Computed values

compound; space group; case; expt.; theory; result
SnGe3; P63mc; -; -; r2SCAN; "lattice constant a 4.171 Å; lattice constant c 13.70 Å"
Al2GeSiO7; Cm; -; -; PBEsol; "lattice constant a 6.352 Å; lattice constant b 7.838 Å; lattice constant c 4.925 Å; density 3.833 g/cm³; mean distance to the nearest neighbour 1.705 Å; β of the conventional cell 109.6 °"
SnGe7; Pmm2; -; -; PBE; "lattice constant a 4.147 Å; lattice constant b 13.64 Å; lattice constant c 7.184 Å; density 5.126 g/cm³; mean distance to the nearest neighbour 2.518 Å; shortest distance from Sn to its first shell of neighbours 2.610 Å"
osbornite (TiN); -; -; a = 4.234 Å (rock salt (B1), powder, X-ray diffraction), density = 5.39 g/cm³ (B1, 298 K, composition about TiN0.97); PBEsol; "lattice constant a 4.207 Å; density 5.521 g/cm³; mean distance to the nearest neighbour 2.103 Å; mean distance from N to its 6 nearest neighbours 2.103 Å"
WMo6; Fmmm; +0.75% biaxial strain in the (001) plane; -; PBEsol; "lattice constant a 3.156 Å; lattice constant b 4.466 Å; lattice constant c 30.85 Å; density 11.60 g/cm³; mean distance to the nearest neighbour 2.708 Å; shortest distance from Mo to its first shell of neighbours 2.705 Å"
BiMg3PAs2; P-6m2; under 1 GPa; -; PBEsol; "lattice constant a 4.609 Å; lattice constant c 10.84 Å; density 3.852 g/cm³; mean distance to the nearest neighbour 2.561 Å; shortest distance from P to its first shell of neighbours 2.642 Å; longest distance from P to its first shell of neighbours 2.661 Å"
TiNaS2; R-3m; -; a = 3.469, c = 20.58 Å (diffraction); PBEsol; "lattice constant a 3.474 Å; lattice constant c 20.08 Å; density 3.204 g/cm³; mean distance to the nearest neighbour 2.539 Å"
Sn2S3Te; R-3m; P_Te, 1 in every 4 substituted; -; PBEsol; "lattice constant a 7.669 Å; lattice constant c 17.62 Å; mean distance from the doped site to its 3 nearest neighbours 2.586 Å; change in volume per atom -2.171 %"
Zn2CaSb2; P-3m1; -; a = 4.441 Å; PBEsol; "lattice constant a 4.418 Å; lattice constant c 7.342 Å; density 5.545 g/cm³; mean distance to the nearest neighbour 2.775 Å"
zircon VLuO4; -; -; a = 7.024, c = 6.229 Å (single crystal, 296 K, single-crystal XRD), density = 6.266 g/cm³ (zircon-type, single crystal, 296 K, X-ray density, single-crystal X-ray diffraction); r2SCAN; "lattice constant a 7.033 Å; lattice constant c 6.230 Å; density 6.248 g/cm³; mean distance to the nearest neighbour 1.800 Å"
rhombohedral Al4C3; R-3m; +2.4% strain applied along the [0001] axis; "unstrained Al4C3 (R-3m): a = 3.338, c = 24.989 Å (X-ray diffraction); unstrained Al4C3 (hexagonal, R-3m): density = 2.95 g/cm³ (298 K)"; PBEsol; "lattice constant a 3.328 Å; lattice constant c 25.58 Å; density 2.922 g/cm³; mean distance to the nearest neighbour 1.984 Å; shortest distance from Al to its first shell of neighbours 1.951 Å; longest distance from Al to its first shell of neighbours 2.233 Å"
LaAgSb2; P4/nmm; at 2 GPa; LaAgSb2 (tetragonal ZrCuSi2-type, P4/nmm) at ambient pressure: a = 4.391, c = 10.848 Å (powder XRD); PBEsol; "lattice constant a 4.349 Å; lattice constant c 10.50 Å; density 8.200 g/cm³; mean distance to the nearest neighbour 2.985 Å; shortest distance from Ag to its first shell of neighbours 2.829 Å; longest distance from Ag to its first shell of neighbours 3.075 Å"
3C-GaP; -; under 0.5 GPa; GaP (zincblende, F-43m) at ambient pressure: a = 5.45 Å (table headed low temperature), density = 4.13 g/cm³ (300 K); PBEsol; "lattice constant a 5.426 Å; density 4.187 g/cm³; mean distance to the nearest neighbour 2.349 Å; shortest distance from Ga to its first shell of neighbours 2.349 Å; longest distance from Ga to its first shell of neighbours 2.349 Å; change in volume -0.662 %"
chalcopyrite-type NaPN2; -; +3% biaxial strain parallel to (001); unstrained NaPN2 (I-42d): a = 4.972, c = 6.976 Å (quoted from Landskron et al.); PBEsol; "lattice constant a 5.123 Å; lattice constant c 6.779 Å; density 3.060 g/cm³; mean distance to the nearest neighbour 1.861 Å; shortest distance from P to its first shell of neighbours 1.657 Å; longest distance from P to its first shell of neighbours 1.657 Å"
glaserite-type K₃NaCr₂O₈; -; rubidium incorporated on the potassium sublattice (14-fold site), 1/6 substitution; -; r2SCAN; "lattice constant a 5.844 Å; lattice constant c 7.545 Å; mean distance from the doped site to its nearest neighbour 2.693 Å; change in volume per atom 1.536 %"
Ca2N; R-3m; under 1 GPa; Ca2N (R-3m) at ambient pressure: a = 3.627, c = 18.972 Å (298 K, diffraction); PBEsol; "lattice constant a 3.535 Å; lattice constant c 18.75 Å; density 2.312 g/cm³; mean distance to the nearest neighbour 2.390 Å; shortest distance from Ca to its first shell of neighbours 2.390 Å; longest distance from Ca to its first shell of neighbours 2.390 Å"
LiNO3; R-3c; -; a = 4.692, c = 15.206 Å (calcite type (NaNO3 structure), hexagonal cell, 293 K), density = 2.38 g/cm³ (given as specific gravity); PBEsol; "lattice constant a 4.688 Å; lattice constant c 14.89 Å; density 2.424 g/cm³; mean distance to the nearest neighbour 1.435 Å; shortest distance from O to its first shell of neighbours 1.260 Å; longest distance from O to its first shell of neighbours 1.260 Å"
tetragonal CaC2; -; under 10 GPa; "CaC2 (C11 tetragonal, I4/mmm) at ambient pressure: a = 3.87, c = 6.37 Å; CaC2 (tetragonal, I4/mmm) at ambient pressure: density = 2.22 g/cm³ (298 K)"; r2SCAN; "lattice constant a 3.679 Å; lattice constant c 6.237 Å; density 2.522 g/cm³; mean distance to the nearest neighbour 1.664 Å; shortest distance from Ca to its first shell of neighbours 2.495 Å; longest distance from Ca to its first shell of neighbours 2.675 Å"
Pt3SSe5; P3m1; -; -; PBE+D3(BJ); "lattice constant a 3.740 Å; lattice constant c 14.36 Å"
HfSeS; Cm; Sb_Se (site 1 of 2), 11.1% Sb substitution; -; PBE+D3(BJ); "lattice constant a 6.339 Å; lattice constant b 10.98 Å; lattice constant c 5.970 Å; mean distance from the doped site to its 3 nearest neighbours 2.879 Å; change in volume per atom -0.038 %"
rutile SnO2; P42/mnm; -; a = 4.74 Å, density = 6950 kg/m³ (tetragonal, 293 K); PBEsol; "lattice constant a 4.773 Å; lattice constant c 3.217 Å; density 6.830 g/cm³; mean distance to the nearest neighbour 2.067 Å; mean distance from Sn to its 6 nearest neighbours 2.071 Å"
tiemannite (HgSe); -; -; a = 6.085 Å (zincblende, 300 K), density = 8.25 g/cm³ (sphalerite); PBEsol; "lattice constant a 6.146 Å; density 7.999 g/cm³; mean distance to the nearest neighbour 2.661 Å; mean distance from Se to its 4 nearest neighbours 2.661 Å"
rutile ZnF2; P42/mnm; +1% biaxial strain parallel to (001); "unstrained ZnF2 (P42/mnm): a = 4.705, c = 3.134 Å (diffraction); unstrained ZnF2 (tetragonal, P42/mnm): density = 4.9 g/cm³"; PBEsol; "lattice constant a 4.768 Å; lattice constant c 3.109 Å; density 4.856 g/cm³; mean distance to the nearest neighbour 2.041 Å; shortest distance from F to its first shell of neighbours 2.041 Å; longest distance from F to its first shell of neighbours 2.049 Å"
D022 Al3Ti; I4/mmm; -; a = 3.849 Å (tetragonal), density = 3.35 g/cm³; PBEsol; "lattice constant a 3.812 Å; lattice constant c 8.552 Å; density 3.442 g/cm³; mean distance to the nearest neighbour 2.696 Å; shortest distance between two atoms 2.696 Å"
L11 PtCu; R-3m; +3% uniaxial strain along [0001]; "unstrained PtCu (L1_1 (rhombohedral, ordered), R-3m): a = 2.7, c = 12.9 Å; unstrained PtCu (rhombohedral mineral, R-3m): density = 15.63 g/cm³ (calculated from X-ray cell)"; PBEsol; "lattice constant a 2.685 Å; lattice constant c 13.07 Å; density 15.79 g/cm³; mean distance to the nearest neighbour 2.674 Å; shortest distance from Cu to its first shell of neighbours 2.674 Å; longest distance from Cu to its first shell of neighbours 2.685 Å"
AuIn2; Fm-3m; at 2 GPa; "AuIn2 (Fm-3m) at ambient pressure: density = 10.3 g/cm³; AuIn2 (fluorite type, Fm-3m) at ambient pressure: a = 6.515 Å"; PBEsol; "lattice constant a 6.470 Å; density 10.46 g/cm³; mean distance to the nearest neighbour 2.802 Å; shortest distance from In to its first shell of neighbours 2.802 Å; longest distance from In to its first shell of neighbours 2.802 Å; change in volume -2.443 %"
orthorhombic FeSe2; -; Sb_Se, 1 in every 16 substituted; -; PBE; "lattice constant a 4.863 Å; lattice constant b 5.818 Å; lattice constant c 3.595 Å; mean distance from the doped site to its 4 nearest neighbours 2.535 Å; change in volume per atom 1.732 %"
GaBP2; R3m; -; -; PBEsol; "lattice constant a 3.508 Å; lattice constant c 17.58 Å; density 3.788 g/cm³; mean distance to the nearest neighbour 2.067 Å; shortest distance from Ga to its first shell of neighbours 2.247 Å; longest distance from Ga to its first shell of neighbours 2.333 Å"
MoW2; P-3m1; -; -; PBEsol; "lattice constant a 4.451 Å; lattice constant c 2.724 Å; density 16.48 g/cm³; mean distance to the nearest neighbour 2.724 Å"
delta′-Ti2N; I41/amd; -; a = 4.226, c = 8.452 Å (tetragonal ordered, annealed at 800 K); PBEsol; "lattice constant a 4.108 Å; lattice constant c 8.771 Å"
anti-La2O3-type Mg3Sb2; -; -2% strain applied along the [11-20] axis; "Mg3Sb2 (trigonal A-type rare earth oxide structure, P-3m1): a = 4.56, c = 7.229 Å (powder XRD); unstrained Mg3Sb2 (α, P-3m1): density = 4.088 g/cm³"; r2SCAN; "lattice constant a 4.585 Å; lattice constant c 7.260 Å; density 4.041 g/cm³; mean distance to the nearest neighbour 2.861 Å; shortest distance from Sb to its first shell of neighbours 2.810 Å; longest distance from Sb to its first shell of neighbours 3.190 Å"
Al3Pt2; P-3m1; -; "a = 4.207, c = 5.173 Å (Ni2Al3 type, powder XRD with LaB6 standard); Al3Pt2 (phase not stated): density = 9.862 g/cm³ (phase stable below 1794 K, X-ray)"; PBEsol; "lattice constant a 4.203 Å; lattice constant c 5.187 Å; density 9.857 g/cm³; mean distance to the nearest neighbour 2.515 Å; shortest distance from Pt to its first shell of neighbours 2.500 Å; longest distance from Pt to its first shell of neighbours 2.968 Å"